Zr₅TaRu₆ in #71 by r2SCAN meta-GGA => ε″ (interband, 0.5 eV) 45, ε″ (interband, 0.75 eV) 40, ε″ (interband, 1 eV) 28, ε″ (interband, 1.25 eV) 25, ε″ (interband, 1.5 eV) 23, ε″ (interband, 2 eV) 22
ilmenite CoMnO₃(0001), terminated by Co over 3 O by r2SCAN+U => out-of-plane displacement of outer cobalt atoms (positive away from the slab centre) -0.46 Å
Tm₃Au₃Sb₄ in #220, 300 K by r2SCAN meta-GGA => frequency at 50% cumulative lattice thermal conductivity for 100 nm grains 31 cm-1, frequency at 90% cumulative lattice thermal conductivity for 100 nm grains 89 cm-1
KSrUBr₆ in #163 by r2SCAN+U => spontaneous magnetization 0.097 T
Mg2HgZnSe4 in I-42m, Mg vacancy, in the growth that favours it most by r2SCAN+rVV10 with HSE06 band edges => defect formation energy ΔHD,q (q = -2, EF = EV) 3.98 eV
gallium bismide in #221 by rMS-RPBEl => mean atomic volume 25.4 Å³/atom
InAl₂N₂P in #156 by PET-OMAD-S (machine-learned potential) (remark: without LO-TO splitting) => top zone-centre optical mode 698 cm-1
Na₂UTe₂O₁₀ in #12, 300 K by r2SCAN meta-GGA => lattice contribution to the thermal conductivity 2.5 W/m·K, monoisotopic lattice thermal conductivity 2.6 W/m·K, phonon thermal conductivity κph in grains of size 100 nm 2.1 W/m·K, lattice heat diffusivity 1.1 mm²/s, heat capacity at constant volume (Cv) 2.27 MJ/(m³ K), heat-capacity-weighted relative anharmonic linewidth (% of phonon frequency) 3.7
Rb₂PtH₄ in #136 by HSE06 hybrid DFT => theoretical band gap 4.45 eV
ordered Mg₀.₂₅Cd₀.₇₅O in #65 by r2SCAN+SOC (remark: The undoped crystal's own electrons and holes change the coefficient by 10 μV/K or more up to 10¹⁸ per cm³ at 600 K and up to 10¹⁹ at 900 K, and the second set's often at heavier doping and lower temperature too. Those values, of which some even have their sign reversed, hang on the gap, and on giving electrons and holes the same relaxation time. r2SCAN usually makes a gap too narrow. HSE06 gives these bands a gap of 1.33 eV) => S (undoped, τ ∝ 1/DOS, 300 K) -833 uV/K, S (undoped, τ ∝ 1/DOS, 600 K) -399 uV/K, S (undoped, τ ∝ 1/DOS, 900 K) -258 uV/K
Pr₅Si₂O₈(SeO₃)₃F in #2, Hᵢ defect, at the defect's most favorable μ limit by r2SCAN with HSE06 band edges => defect formation energy ΔHD,q (q = +1, EF = EV) -1.62 eV, defect formation energy ΔHD,q (q = 0, EF = EV) 1.93 eV, defect formation energy ΔHD,q (q = -1, EF = EV) 5.52 eV
Ca₆FeN₅ in #193 by r2SCAN meta-GGA => G 38.4 GPa, elastic modulus 99.8 GPa, transverse contraction ratio 0.30, theoretical density 2.99 g cm⁻³, inverse volume compressibility 82.9 GPa, elastic anisotropy index Aᵁ 0.59
zincblende aluminium arsenide in #216, C_As-C_As complex by HSE06 hybrid DFT => μ_spin(q = -2) 0 Bohr magnetons
BaYCuCoO₅ in #99 by r2SCAN+U => ratio of bulk modulus to shear modulus 1.98, longitudinal speed of sound 5.81 km s⁻¹, transverse sound velocity 3.19 km s⁻¹, average sound velocity 3.56 km s⁻¹, TD 455 K, lower limit of lattice thermal conductivity 1.2 W/m·K
Sc2GeI2 in R-3m by r2SCAN+rVV10 => electron effective mass 0.47 m_e
C₁₆H₁₁NO₃ in #2 by r2SCAN+rVV10 => main component Vzz of the EFG tensor at N -5.81 ×10²¹ V/m², EFG asymmetry parameter η at the N site 0.51, abs(CQ) for N 2.87 MHz, frequency of the uppermost N NQR line 2.52 MHz
ordered Ge₀.₅Si₀.₅C in #187, [11-20] axis strained uniaxially by +1% by M11 => theoretical minimum direct band gap 6.677 eV
ferroelectric orthorhombic hafnium(IV) oxide, Cr_Hf defect by r2SCAN with HSE06 band edges => zero-phonon line energy E_ZPL for capture of an electron by the defect with charge 0 4.14 eV, reorganization energy for electron capture by the q = 0 defect 1.19 eV, average phonon energy for electron capture in charge state 0 70 meV, lower bound on the Huang–Rhys factor S for electron capture in charge state 0 16.9, classical electron capture barrier for charge state 0 1.83 eV, peak emission energy Eem for electron capture at charge 0 (if radiative) 2.95 eV
ordered Na₀.₅Li₀.₅GeCl₃ in #146 by r2SCAN+rVV10 => closest Ge–Cl contact distance 2.38 Å, closest Li–Cl contact distance 2.50 Å, closest Na–Cl contact distance 2.67 Å
molybdenum digermanide in #180 by r2SCAN meta-GGA => occupation n_4d per Mo atom 5.6, EF-referenced center of mass of the occupied Mo 4d partial DOS -3.04 eV, occupation n_4s per Ge atom 1.3, EF-referenced center of mass of the occupied Ge 4s partial DOS -9.62 eV, occupation n_4p per Ge atom 2.6, EF-referenced center of mass of the occupied Ge 4p partial DOS -5.04 eV
bilayer LuOI by r2SCAN+rVV10 (remark: this method failed a lab check: normal stiffness) => normal stiffness per unit area 39.1 GPa/nm
In₆WO₁₂ in #148, free holes by r2SCAN+SOC (remark: The holes are so heavy that they may hop rather than move in bands, which the calculation assumes) => Seebeck coefficient at 600 K and a carrier concentration of 1e+18 cm⁻³ 847 uV/K, Seebeck coefficient at 600 K and a carrier concentration of 1e+19 cm⁻³ 649 uV/K, Seebeck coefficient at 600 K and a carrier concentration of 1e+20 cm⁻³ 451 uV/K, Seebeck coefficient at 600 K and a carrier concentration of 1e+21 cm⁻³ 256 uV/K
Bi₂P₄O₁₃ in #15, Mg_Bi defect by r2SCAN with HSE06 band edges (remark: further charges may be stable) => (−/0) defect level above the top of the valence band 1.40 eV, (−/0) defect level below the bottom of the conduction band 4.94 eV
Hf2ZrCo2 in P4/mbm by r2SCAN meta-GGA => ħω_p 2.62 eV, RMS Fermi velocity 2.01 ×10⁵ m/s, interconnect figure of merit ρλ 15.5 ×10⁻¹⁶ Ω m², ωp,min 2.19 eV, plasma frequency along the direction where it is highest 3.31 eV, ρ0λ along the best axis 9.82 ×10⁻¹⁶ Ω m²
rocksalt sodium fluoride in #225 by r2SCAN meta-GGA => mean atomic volume 12.0 Å³/atom; vs observed: volume 12.44 Å³/atom (303 K, diffraction)
Ba₂Cu₂CmNbO₈ in #123 by r2SCAN+U => average Bader volume of Ba 21.8 Å³, average Bader volume of Cu 10.0 Å³, Bader basin volume averaged over Cm sites 16.1 Å³, average Bader volume of Nb 8.6 Å³, average Bader volume of O 12.4 Å³
CuMnZrS₄ in #74 by r2SCAN meta-GGA => spontaneous magnetization 0.35 T, Fermi-level spin polarization 99 %
TlBiMgBr6 in P-31c by r2SCAN+rVV10 shifted to the HSE06 gap => direct absorption onset at α = 1 μm⁻¹ 3.74 eV, theoretical optical absorption onset relative to Eg 0.07 eV, direct absorption onset at α = 10 μm⁻¹ 4.02 eV, α_dir(589 nm) 0.00 per μm, ideal solar cell efficiency η (thickness L = 0.5 μm, direct absorption) 0.4 %
Ca₈AuZn₂ in #12 by r2SCAN meta-GGA => main component Vzz of the EFG tensor at Zn -2.63 ×10²¹ V/m², EFG asymmetry parameter η at the Zn site 0.32, abs(CQ) for Zn 7.77 MHz, frequency of the uppermost Zn NQR line 2.29 MHz
Fe₂OsBe₂Si₃ in #123 by r2SCAN meta-GGA => theoretical density 8.05 g cm⁻³, cohesion energy 5.14 eV/atom, electronic density of states at the Fermi level N(EF) 0.137 per eV per atom
Na₃NbOF₆ in #19 by HSE06 hybrid DFT => theoretical min. direct gap 7.23 eV, theoretical electronic band gap Eg with SOC included 7.20 eV
Cu2InGaS4 in I-4, Cu vacancy, site 2a at 0 0 0 by DD-RSH-CAM => (−/0) defect level above the top of the valence band 0.75 eV, (−/0) defect level below the bottom of the conduction band 1.49 eV